Simulation summary

We ran r²SCAN+U on NaV4O8 (space group Cm) and found that its magnetization M is 0.38 Bohr magnetons per atom.

When ordered Ga0.5Al0.5P (space group P3m1, #156) (at p = 4 GPa) is calculated with PBEsol, the a is 3.791 Å, the unit-cell parameter c is 6.248 Å, the ρ is 3.388 g/cm³, the average distance from each atom to its closest neighbor is 2.326 Å, the shortest bond length from Ga to its first coordination sphere is 2.326 Å and the maximum distance from Ga to its first-shell neighbors is 2.330 Å.

When ordered In0.5Al0.5Se (space group I4/mcm, #140) is calculated with r²SCAN+rVV10, the heat of formation is -0.78 eV per atom.

When L21 AlMnCo2 is calculated with PBE, the ρ is 7.18 g/cm³, the decomposition energy (negative if stable) is -44 meV per atom, the cohesive energy (E_coh) is 4.69 eV per atom and the DOS(EF) is 0.41 per eV per atom.

When Pd3SrP (space group P4/nmm, #129) is calculated with r2SCAN, the ρ is 7.82 g/cm³, the cohesive energy (E_coh) is 4.34 eV per atom and the DOS(EF) is 0.46 per eV per atom.

We ran r2SCAN on TiMnN2 (space group P3m1, #156) and found that its magnetization M is 0.00 Bohr magnetons per atom.

We ran r2SCAN on LiY2CuSe4 (space group R-3m) and found that its heat of formation is -1.68 eV per atom.

When Sr2YH7 (space group Immm) is calculated with r²SCAN+rVV10, the heat of formation is -0.67 eV per atom.

In the lab, AuCl (I41/amd) shows a cohesive energy of 526 kJ/mol (heats of formation). In the lab, AuCl (orthorhombic) shows a density of 7.6 g/cm³ (298 K). We ran r²SCAN+rVV10 on AuCl (space group P42/ncm, #138) and found that its ρ is 7.93 g/cm³, its decomposition energy (negative if stable) is 20 meV per atom and its cohesive energy (E_coh) is 2.86 eV per atom.

We ran PBEsol on BeH2 (space group P42/mnm, #136) and found that its softest optical mode frequency at q = 0 (negative if unstable) is 248.4 cm-1.

When Ta3As2O10F (space group C2) is calculated with PBEsol, the heat of formation is -2.38 eV per atom.

When chalcopyrite-type SnZnSb2 is calculated with r²SCAN+rVV10, the volume per atom is 31.1 Å3/atom.

We ran r²SCAN+rVV10 on Bi2InNaK2 (space group P-4m2, #115) and found that its volume per atom is 34.5 Å3/atom.

When NbSbO4 (Pna21) is measured, the band gap is 3.1 eV (powder, diffuse reflectance). We ran HSE06 on stibiocolumbite (NbSbO4) and found that its theoretical band gap Eg is 3.66 eV.

When Ca2ScSbO6 (space group C2/m) is calculated with r²SCANh, the magnetization M is 0.00 Bohr magnetons per atom.

We ran r2SCAN on WSrO4 (space group P4/nbm, #125) and found that its volume per atom is 14.6 Å3/atom.

We ran r2SCAN on CuAsSe3 (space group P-31m, #162) and found that its volume per atom is 23.7 Å3/atom.

We ran HSE06 on Ca3CsI6 (space group P-1, #2) and found that its theoretical band gap Eg is 1.88 eV.

We ran r2SCAN on Th2LaSiN5 (space group I4/mcm, #140) and found that its ρ is 9.05 g/cm³, its decomposition energy (negative if stable) is -31 meV per atom and its cohesive energy (E_coh) is 6.67 eV per atom.

We ran r2SCAN on MgLi (space group P-6m2, #187) (remark: doubtful) and found that its mean magnitude of the group velocity on the Fermi surface is 8.675 10⁵ m/s.

When HgBO2 (space group P-1, #2) is calculated with r²SCAN+rVV10, the magnetization M is 0.00 Bohr magnetons per atom.

We ran r2SCAN on BeRe2Si3 (space group P3112, #151) and found that its ρ is 10.53 g/cm³ and its cohesive energy (E_coh) is 5.88 eV per atom.

We ran PBEsol on InSc2N3 (space group P-3m1, #164) ((10-10) in-plane biaxial strain of +1%) and found that its static dielectric constant ε0 is 49.8.

When CuGeSiP3 (space group Cc) is calculated with HSE06, the theoretical band gap Eg is 0.79 eV.

When HgPd2Sr (space group Fm-3m, #225) is calculated with r2SCAN, the heat of formation is -0.42 eV per atom.

We ran r2SCAN on Zn2Fe6C (space group Fm-3m, #225) and found that its magnetization M is 1.66 Bohr magnetons per atom.

When Cu2CaSb2 (space group P-3m1, #164) is calculated with rev-vdW-DF2, the theoretical band gap Eg is 0.00 eV.

We ran r²SCAN+rVV10 on TaTe4 (space group P4/mcc, #124) and found that its heat of formation is -0.28 eV per atom.

We ran r²SCAN+rVV10 on ZrNb2O6F2 (space group Cm) and found that its frequency of the lowest-lying optical mode is 92 cm-1 and its frequency of the highest optical mode at the Γ point (LO–TO splitting included) is 960 cm-1.

When Lu2SeF4 (space group P4/mbm, #127) is calculated with r2SCAN, the heat of formation is -3.80 eV per atom.

When Rb2CdC2O6 (space group R-3m, #166) is calculated with r2SCAN, the bulk elastic modulus is 52 GPa.

We ran r2SCAN on Sc2BGe2 (space group I4/mmm) and found that its heat of formation is -0.18 eV per atom.